DFT results

DFT-r2SCAN predicts that intermetallic WPt6Au (P4/mmm, tetragonal) has a η_Q(W) of 0.00.
a Pourbaix diagram (r²SCAN+U, with tabulated energies of ions and oxides) predicts that NbV3O8 (Cmmm) (pH: 7) has an aqueous decomposition free energy ΔG_pbx at 1.23 V and pH 7 of 0.29 eV atom⁻¹ and a mole fraction of constituent elements other than O and H leached or evolved as gas at 1.23 V, pH 7 of 75 %.
DFT-r2SCAN predicts that CoPS (P2_13, cubic) has an E_hull of 16 meV per atom, a cohesive energy of 4.28 eV atom⁻¹ and a volumetric mass density of 5.13 g/cm³. Experiment gives CoPS (pyrite-type derivative) a density of 5.08 g/cm³ (298 K, tetragonal, X-ray density).
DFT-r2SCAN predicts that Sc2Si (scandium silicide) (P-62m, hexagonal) has an enthalpy of formation of -0.7 eV atom⁻¹.
DFT-r2SCAN gives HfCuGaGe (P4/nmm) a R(450 nm) of 45 %, a R(550 nm) of 43 %, a R(633 nm) of 54 % and a R(650 nm) of 55 %.
PBEsol+DMFT at 600 K predicts that Li6OsN4 (lithium osmium nitride) (P4_2/nmc, tetragonal) (double counting: following, bands: pbesol, kelvin: 600) has a magnetic-ion share of the DMFT DOS at the gap edge where that share is smaller (0 if gapless or if a wide band sets the gap) of 0.00 %.
DFT (LDA) gives intermetallic Ni2CuIn (I4/mmm, tetragonal) a N(E) within ~0.2 eV of E_F of 0.346 states/eV per atom and an average electron speed at the Fermi level of 7.006 10⁵ m/s.
r²SCAN+rVV10 predicts that melt-quenched amorphous Si0.667N0.333:H (0.2 at.% H, mass density 2.9 g cm⁻³) (remark: a learned potential made the glass) has a Cahill-Watson-Pohl minimum thermal conductivity at T = 300 K of 1.4 W/mK, a high-temperature minimum thermal conductivity (Cahill model) of 1.8 W/mK, a longitudinal speed of sound of 8.87 km s⁻¹ and a v_T of 4.90 km s⁻¹.
r²SCAN+rVV10 predicts that Cs3AgPb2Br9 (P-3m1) has an interband imaginary permittivity ε″ at 3 eV of 1.2 and an interband imaginary permittivity ε″ at 5 eV of 2.2.
r²SCAN shifted to the HSE06 gap predicts that KV5S8 (Cm) has a calculated onset energy in excess of the band gap E_g of 0.06 eV, a direct-transition absorption onset at α = 10 × 10⁴ cm⁻¹ of 1.61 eV, a direct-transition absorption coefficient α(589 nm) of 32 per μm and an ideal PCE at 0.5 μm absorber thickness (direct transitions only) of 31.3 %.
HSE06+SOC gives conduction electrons in C3H9Li2NO7S (P-1, triclinic) (remark: The electrons are so heavy that they may hop rather than move in bands, which the calculation assumes) a thermopower at 300 K for a doping level of 1e+18 cm⁻³ of -706 uV/K, a thermopower at 300 K for a doping level of 1e+19 cm⁻³ of -508 uV/K, a thermopower at 300 K for a doping level of 1e+20 cm⁻³ of -308 uV/K and a thermopower at 300 K for a doping level of 1e+21 cm⁻³ of -100 uV/K.
HSE06 with spin-orbit coupling predicts that Hg2SnSiAs4 (I-4, tetragonal) has a Weyl node separation (nodes closest to E_F, HSE06) of 0.00 Å⁻¹ and a base-10 logarithm of the electron carrier concentration per cubic centimeter at 300 K, calculated with the HSE06 hybrid functional of 17.6.